Na₂ScSe₄Y (P2/m, No. 10) | MACE-MPA-0 (machine-learned potential) | cell volume per atom: 24.9 A^3/atom
Cu₂PuSe₄Tl₂ (C2/m, No. 12) | r2SCAN+rVV10 | cell volume per atom: 24.3 A^3/atom
AgCu₄Ir₃ (Cm, No. 8) | r2SCAN | cell volume per atom: 13.5 A^3/atom
AsGaLi₄S₈Zn₂ (C2, No. 5) | r2SCAN+rVV10 | cell volume per atom: 19.9 A^3/atom
CaInOY₂ (P4/mmm, No. 123) | SevenNet-0 (machine-learned potential) | cell volume per atom: 21.9 A^3/atom
ordered Cs₀.₅K₀.₅InCl₃ (R3, No. 146) | MS0 | cell volume per atom: 32.7 A^3/atom
ordered ZrCuGe₀.₅Si₀.₅P (P4̄m2, No. 115) | r2SCAN | cell volume per atom: 15.4 A^3/atom
Pd₁₂Y₃Zr (P4/mmm, No. 123) | r2SCAN | cell volume per atom: 16.9 A^3/atom
Ge₂NiPtSr (I4̄m2, No. 119) | r2SCAN | cell volume per atom: 18.9 A^3/atom
Sn₃Ti₁₃ (Amm2, No. 38) | r2SCAN | cell volume per atom: 17.9 A^3/atom
O₄V₂Zn (Fd3̄m, No. 227) | PET-OMat-S (machine-learned potential) (remark: not the ground state) | cell volume per atom: 11.2 A^3/atom; vs expt.: volume = 10.62 Å³/atom (diffraction)
Zr3In2Ga (P4/mmm) | HSEsol | cell volume per atom: 20.2 A^3/atom
C₇H₆INO₄S (P2₁/c, No. 14) | r2SCAN+rVV10 | cell volume per atom: 11.8 A^3/atom
K₂Li₂Se₄Th (C2/m, No. 12) | r2SCAN+rVV10 | cell volume per atom: 26.8 A^3/atom
Ag3RuBr2F6 (C2/m) | r2SCAN | cell volume per atom: 18.2 A^3/atom
Mo₄NbW₂ (C2/m, No. 12), uniaxial [001] strain of -1.6% | r2SCAN | cell volume per atom: 16.0 A^3/atom
Fe₄O₂₄P₇ (P1̄, No. 2) | r2SCAN+U | cell volume per atom: 12.7 A^3/atom
As₃CuLa₂O (Pnma, No. 62) | r2SCAN | cell volume per atom: 21.3 A^3/atom
chalcopyrite CuGaSe2 (I-42d), +1.6% biaxial strain in the (110) plane | PBEsol | cell volume per atom: 22.1 A^3/atom; vs expt.: unstrained CuGaSe2 (I-42d): volume = 21.76 Å³/atom (293 K, diffraction)
Se₃Si₂ (R3̄, No. 148) | r2SCAN+rVV10 | cell volume per atom: 26.2 A^3/atom
Al₇Zn₅ (Pmm2, No. 25) | r2SCAN | cell volume per atom: 15.4 A^3/atom
At₃Ba₄ClH₄ (I4mm, No. 107) | PBEsol | cell volume per atom: 28.1 A^3/atom
CoPdO3 (R3c) | PET-OMAD-S (machine-learned potential) | cell volume per atom: 9.7 A^3/atom
BaPd₂S₄ (P2₁/m, No. 11) | r2SCAN | cell volume per atom: 22.5 A^3/atom